Calculated properties

YNi6As4 in P-6m2, No. 187 was studied in DFT-r2SCAN, where its position of the reflectivity dip equals 420 nm and its minimum reflectance of the dip equals 41 %. Sc2Te3 in Fddd, No. 70 was studied in HSEsol, where its computed minimum direct band gap equals 0.621 eV. Within r²SCAN+U+rVV10, NiFe2Br6Cl2 in P-3, No. 147 is found to have a me* (∥ ab) of 7.1 m_e and an electron mass parallel to the c-axis of 38 m_e. Measurements on ZnTe (F-43m) find a volume of 28.22 Å³/atom (diffraction). cubic ZnTe was studied in DFT-PBEsol, where its atomic volume equals 28 Å³ per atom. BaB2Se4 in Cc, No. 9 was studied in r²SCAN+rVV10, where its Pugh's ductility index (B/G) equals 1.84, its compressional wave velocity equals 3.41 km s⁻¹, its vt equals 1.92 km s⁻¹, its mean sound speed equals 2.13 km s⁻¹, its ΘD equals 220 K and its lower limit of lattice thermal conductivity equals 0.48 W/m-K. Within r²SCAN+rVV10, the CeO2(111) (fluorite type)/Ni(111) interface is found to have an equilibrium interfacial distance d0 of 1.43 Å. Within HSE06 with spin–orbit coupling, IrSbSe in Pca21, No. 29 is found to have an intrinsic electrical conductivity in the a direction divided by the relaxation time at 900 K of 0.00068 ×10¹⁸ per Ω m s, an intrinsic electrical conductivity in the b direction divided by the relaxation time at 900 K of 0.00070 ×10¹⁸ per Ω m s and an undoped electrical conductivity over relaxation time along the c axis at 900 K of 0.00065 ×10¹⁸ per Ω m s. Within r²SCAN+rVV10, the NbC(001) (rock salt type)/Ba(110) interface is found to have a work of interfacial separation per unit area of 1.32 J/m², an adhesion work (no more than twice the surface energy of the metal) of 0.80 J/m², a wetting angle of 0 ° and an equilibrium interfacial distance d0 of 2.72 Å.